C10H10Br2O2 (Cc, No. 9); r²SCAN+rVV10; bulk/shear modulus ratio: 2.58; compressional wave velocity: 2.95 km/s; transverse speed of sound: 1.49 km/s; average sound velocity: 1.68 km/s; Debye temperature θD: 226 K; minimum lattice thermal conductivity: 0.68 W/m·K
Hg6S2SeTe3 (P3m1); PET-OMat-S (machine-learned potential) (remark: without LO-TO splitting); highest phonon wavenumber at q = 0 (without LO–TO splitting): 235 cm⁻¹
AgZnPO4 (P21/c, No. 14), H interstitial (H_i), growth conditions giving the lowest defect formation energy; r²SCAN with HSE06 band edges; defect formation enthalpy with the Fermi energy at midgap: 1.19 eV
Na2Lu(CO3)2F (C2/c, No. 15); DFT-r2SCAN; cell volume per atom: 12 A^3/atom [experiment: volume 12.53 Å³/atom (293 K, diffraction)]